greenockite (CdS) by r²SCAN => V/N 25.5 A^3/atom [expt.: volume = 25.12 Å³/atom (diffraction)]
Sc2Cu3In2 (R-3m) by PBEsol => V/N 17.9 A^3/atom
SrMnRhAs₂ (No. 22) by PBEsol => V/N 19.0 A^3/atom
MgPdBi (No. 216) by r²SCAN => V/N 22.5 A^3/atom
CsRbInGaO₄ (No. 82), under 6 GPa by PBEsol => V/N 16.7 A^3/atom
KAcCoO₄ (No. 11) by r2SCAN+U => V/N 20.5 A^3/atom
Nb₃RuPt₂ (No. 51) by r²SCAN => V/N 16.1 A^3/atom
bronze-phase TiO₂, +1% [001] uniaxial strain by GFN1-xTB (tight binding) => V/N 10.6 A^3/atom [expt.: unstrained TiO2 (P42/mnm): volume = 10.41 Å³/atom (diffraction)]